LaPt2Al3 in P6/mmm; DFT (r2SCAN); electric field gradient (EFG) Vzz at lanthanum nuclei 13.8 ×10²¹ V/m²; quadrupole asymmetry parameter for lanthanum 0.00; absolute value of eQV_zz/h at the lanthanum nucleus 68.6 MHz; frequency of the uppermost La NQR line 14.7 MHz; electric field gradient (EFG) Vzz at aluminum nuclei -2.01 ×10²¹ V/m²; quadrupole asymmetry parameter for aluminum 0.43
MgSc2Nb3N6 in C2/m; DFT (r2SCAN); hyperbolic bandwidth 0.62 eV; avg. Im ε_inter for λ from 800 to 2500 nm 23
Hg2BeTe3 in Cmc2_1; DD-RSH-CAM with spin-orbit coupling; calculated DD-RSH-CAM direct–fundamental gap difference Eg,dir − Eg 0.00 eV
strontium carbide (SrC2) in C2/m; DFT-PBEsol; atomic volume 16.6 Å^3/atom; vs expt.: SrC2 (I4/mmm): volume 19.09 Å³/atom (diffraction)
Eu2H3Br in P-3m1; DFT (r2SCAN); Eu phonon band center 87 cm⁻¹; H phonon band center 840 cm⁻¹; Br phonon band center 97 cm⁻¹
Tl3ThF7 in Cmcm; DFT (r2SCAN); maximum phonon frequency 473 cm⁻¹; phonon band center 166 cm⁻¹; Debye temperature from the first moment of the phonon density of states 318 K; max. phononic bandgap width 39 cm⁻¹; ZPVE 30.8 meV atom⁻¹; mass-specific isochoric heat capacity at 298 K 0.261 kJ/(kg K)
Ni3Cu2 in R-3m; DFT (r2SCAN); bare conduction-electron plasma energy Ep 6.45 eV; lowest bare plasma energy over all polarisations 5.99 eV; lowest plasmon energy ħω_pl 10.98 eV; −Re(ε)/Im(ε) at a wavelength of 633 nm 0.64; solar-weighted absorptance of an optically thick sample 29 %; T_vis of a 10 nm film 24 %
ordered Ta0.5Nb0.5SiAs (100) surface in P4mm, terminated by a half layer of TaSiAs, with NbSiAs beneath; DFT (r2SCAN); Δz of surface Ta (positive away from the slab center) -0.27 angstrom; Δz of surface Si (positive away from the slab center) -0.04 angstrom; Δz of surface As (positive away from the slab center) -0.08 angstrom
HfSi2O6 in C2/c, conduction electrons; HSE06+SOC (remark: The electrons are so heavy that they may hop rather than move in bands, which the calculation assumes); thermoelectric power at 900 K and a carrier density of 1e+18 cm⁻³ -830 μV/K; thermoelectric power at 900 K and a carrier density of 1e+19 cm⁻³ -632 μV/K; thermoelectric power at 900 K and a carrier density of 1e+20 cm⁻³ -434 μV/K; thermoelectric power at 900 K and a carrier density of 1e+21 cm⁻³ -234 μV/K
ordered In0.25Al0.75N in Amm2, under biaxial strain of +3% in the (001) plane; PET-OMAD-S (machine-learned potential); orientation-averaged phonon thermal conductivity at 300 K 64.34 W/(m K); direction-averaged lattice contribution to the thermal conductivity at 300 K with every element isotopically pure 64.66 W/(m K)
Pt5Sn in Cmmm; optB86b-vdW; calculated band-gap energy 0.00 eV
CoPdB2 in Pmc21, 1 + 1 superlattice; PET-OMat-S (machine-learned potential); Hill shear modulus 78.84 GPa; aggregate Young's modulus Y (VRH) 211.8 GPa; highest zone-center phonon frequency of the computed cell 756.5 cm⁻¹; Poisson's ratio from the Hill-averaged bulk and shear moduli 0.344; isotropic aggregate VP 6.271 km/s; aggregate shear-wave velocity VS 3.061 km/s
potassium uranate (K2UO4) in I4/mmm, vacant K site (Va_K); hybrid DFT (HSE06); (1+/1-) level relative to the valence band maximum 0.67 eV; (1+/1-) level's depth below the conduction band minimum 3.24 eV
Ti3VN3 in Cm, spin-orbit: if heavy; DFT (r2SCAN); logarithmic moment ω_log of the Eliashberg spectral function at the r2SCAN level, after any spin-orbit correction 34.0 meV; r2SCAN London penetration depth λL in the clean limit, including any SOC correction 75 nm; clean-limit coherence length (r2SCAN, with any SOC correction) 470 nm; λ⟨ω²⟩ (r2SCAN, with any SOC correction) 748 meV²
orthorhombic ZnGeN2 in Pna21, neutral Zn vacancy, Zn-rich; DFT (r2SCAN); E_f 5.42 eV
Au(111) on a Dy2O2Te(103) substrate; r²SCAN+rVV10 (remark: this method failed a lab check: work of separation); work of separation (WoS) 1.18 J/m2